Calculated properties

r²SCAN+rVV10 predicts that a bilayer of SiAs (remark: this method failed a lab check: normal stiffness) has a perpendicular interlayer spring constant per unit area (k$_⊥$) of 32.8 GPa/nm.

r2SCAN gives La$_2$Ni$_4$InSi$_3$ [P$\bar{4}$m2, No. 115] a plasma energy of 4.09 eV, an rms band velocity at the Fermi level of 4.02 ×10⁵ m/s, a bulk resistivity × electron mean free path of 12.9 ×10⁻¹⁶ Ω m², a lowest plasma frequency ω$_p$ of 3.16 eV, a Drude plasma energy (maximum over directions) of 4.48 eV and a ρλ along the most favorable axis of 10.3 ×10⁻¹⁶ Ω m².

r2SCAN predicts that Li8NpSe6 [R-3] has a basal-plane hole effective mass of 7.4 m_0 and a c-axis hole mass m$_h$,c of 4.2 m_0.

PBEsol+DMFT gives Mg2LaCo9 [R-3m] a maximum long-time d-shell magnetic moment in the paramagnetic phase of 0.826 Bohr magnetons and a max. d-shell μ$_{inst}$ of 1.591 Bohr magnetons.

PBEsol gives Al$_2$F$_3$ [C2/m, No. 12] a N(E) within ~0.2 eV of E$_F$ of 0.062 states/eV per atom.

r²SCAN+rVV10 with HSE06 band edges predicts that Cd(0001) on ZnF2(110) (rutile structure) has a Schottky barrier to the conduction band of 1.03 eV.

r2SCAN gives the (101) face of LuCu$_2$O$_4$ [I4$_1$/a, No. 88] (O-terminated, with LuO beneath, from the bulk band edges) a valence band maximum below the vacuum level of 5.18 eV.

r2SCAN predicts that RhInGa$_3$ [P1, No. 1] has an interband imaginary permittivity ε″ at 0.5 eV of 60, an interband imaginary permittivity ε″ at 0.75 eV of 46, an interband imaginary permittivity ε″ at 1 eV of 46, an interband imaginary permittivity ε″ at 1.25 eV of 41, an interband imaginary permittivity ε″ at 1.5 eV of 32 and an interband imaginary permittivity ε″ at 2 eV of 23.

vdW-DF-C09 predicts that SrLa2O4 [C2/m] has an E$_f$ of -3.35 eV per atom.

r2SCAN predicts that CaZn$_{11}$Ga [C2/m, No. 12] has a ρ × λ (worst axis) of 20.1 ×10⁻¹⁶ Ω m².

HSE06 predicts that electron transport in cubic Cs3TbF6 [No. 225] has a thermoelectric power at 600 K and a carrier density of 1e+18 cm⁻³ of -489 μV K⁻¹, a thermoelectric power at 600 K and a carrier density of 1e+19 cm⁻³ of -293 μV K⁻¹ and a thermoelectric power at 600 K and a carrier density of 1e+20 cm⁻³ of -120 μV K⁻¹.

N12 predicts that Co2RhAl4 [R-3m] has a N(E) within ~0.2 eV of E$_F$ of 0.603 states/eV per atom.

WC gives lutetium fluoride [Pm$\bar{3}$m, No. 221] (initial space group R$\bar{3}$c) a calculated bandgap of 6.38 eV.

r2SCAN predicts that K2Na(O2)4 [P-1] has a m$_e$* of 5.10 m_0.

r2SCAN predicts that Pd$_3$RhSe$_4$ [P2/m, No. 10] has a volume per atom of 19.8 A^3/atom.

r2SCAN predicts that ordered Cs$_{0.75}$K$_{0.25}$SiAsTe [P$\bar{4}$3m, No. 215] has a net spin moment of 0.00 μB/atom.

r²SCAN+SOC gives a neutral selenium self-interstitial in YAgSeTe [Cmm2, No. 35] (32 atoms per supercell, pure elements as reference) (remark: doubtful: it includes the strain energy of another functional's geometry) a formation energy E$_f$ of 0.52 eV.

r2SCAN gives Nb$_{12}$Sn$_3$Bi [Pmmm, No. 47] a 4d-projected local density of states at the Fermi level per eV per niobium atom of 1.49, a 5s-projected local density of states at the Fermi level per eV per tin atom of 0.034, a 5p-projected local density of states at the Fermi level per eV per tin atom of 0.32, a 6s-projected local density of states at the Fermi level per eV per bismuth atom of 0.030 and a 6p-projected local density of states at the Fermi level per eV per bismuth atom of 0.18.

r2SCAN gives Ga2IrO6 [Pnnm] a crystal density of 7.36 g/cc, a ΔE vs. competing phases of 118 meV per atom, a cohesive energy per atom of 4.68 eV per atom and a density of states at the Fermi level of 0.37 per eV per atom.

an estimate of Ce³⁺'s light (PBEsol ΔSCF and a learned potential's force constants) gives BaSiN$_2$ [Cmce, No. 64] an estimated Ce³⁺ Stokes shift of 0.35 eV and an est. emission FWHM per band (Ce³⁺ doublet, 300 K) of 240 meV.

PET-OMAD-S (machine-learned potential) predicts that Cs$_2$Al$_2$As$_2$S [C2/m, No. 12] has a frequency of the lowest Γ-point optical mode (negative values denote imaginary frequencies) of 33.61 cm-1.

r2SCAN gives Sr$_2$Ru$_2$BP$_2$ [C2/m, No. 12] a Ru 4d electron count per atom (filled states) of 7.5, an occupied Ru 4d band center relative to the Fermi level of -3.21 eV, a B 2p electron count per atom (filled states) of 2.4, an occupied B 2p band center relative to the Fermi level of -2.92 eV, a P 3p electron count per atom (filled states) of 3.9 and an occupied P 3p band center relative to the Fermi level of -3.93 eV.

r2SCAN predicts that Y$_3$AgGa [Cmcm, No. 63] has a bulk modulus B of 61 GPa.

r²SCAN+rVV10 predicts that Ba2IrZn [R3m] has a shear modulus of elasticity of 6.3 GPa, an E of 17.1 GPa, a Poisson ratio (ν) of 0.37, a crystal density of 6.13 g/cc, a bulk modulus −V(∂P/∂V) of 17.6 GPa and a universal anisotropy index A^U of 9.8.

r2SCAN gives the (01$\bar{1}$3) face of Ba$_3$Pt$_2$Zn$_2$As$_4$ [P$\bar{3}$m1, No. 164] a work function φ of 3.45 eV.

r2SCAN predicts that Na$_2$ReN$_3$ [Cmc2$_1$, No. 36] has an energy above hull (E$_{hull}$) of 26 meV per atom, a cohesive energy per atom of 4.42 eV per atom, a crystal density of 4.76 g/cc and a DFT+SOC formation energy of -0.395 eV per atom.

r2SCAN gives the (010) surface of Ni3Sn2Sb2 [Cm] (4.0 Å film) a N(E) within ~0.2 eV of E$_F$ of 0.531 states/eV per atom.

HSE06 gives La3NdO6 [Ia-3] (remark: 4f levels left out) a calculated bandgap of 4.72 eV.

r²SCAN + spin-orbit coupling gives mobile holes (h⁺) in magnesium oxide a thermoelectric power at 900 K and a carrier density of 1e+18 cm⁻³ of 854 μV K⁻¹, a thermoelectric power at 900 K and a carrier density of 1e+19 cm⁻³ of 656 μV K⁻¹, a thermoelectric power at 900 K and a carrier density of 1e+20 cm⁻³ of 458 μV K⁻¹ and a thermoelectric power at 900 K and a carrier density of 1e+21 cm⁻³ of 264 μV K⁻¹.

Experiment gives Fe (bcc, Im-3m) a work function of 4.81 eV (single crystal, (111) face, photoemission). rMS-RPBEl gives the (111) face of iron [Fm$\bar{3}$m, No. 225] (11.8 Å slab) (remark: doubtful) a work function φ of 4.42 eV.

r²SCAN shifted to the HSE06 gap gives Zn3V2TeO10 [P21/c] a static index of refraction (electronic only) of 2.02, an ion-clamped dielectric constant of 4.08, an index of refraction n for 589 nm light of 2.08, a long-wavelength Δn of 0.129, a birefringence value (Δn) at λ = 589 nm of 0.146 and a ν$_d$ of 23.

r2SCAN gives RaMg$_2$OsH$_8$ [P4$_2$/mmc, No. 131] an Os 5d electron count per atom (filled states) of 7.6, an occupied Os 5d band centre relative to the VBM of -1.29 eV, a H 1s electron count per atom (filled states) of 1.4 and an occupied H 1s band centre relative to the VBM of -3.16 eV.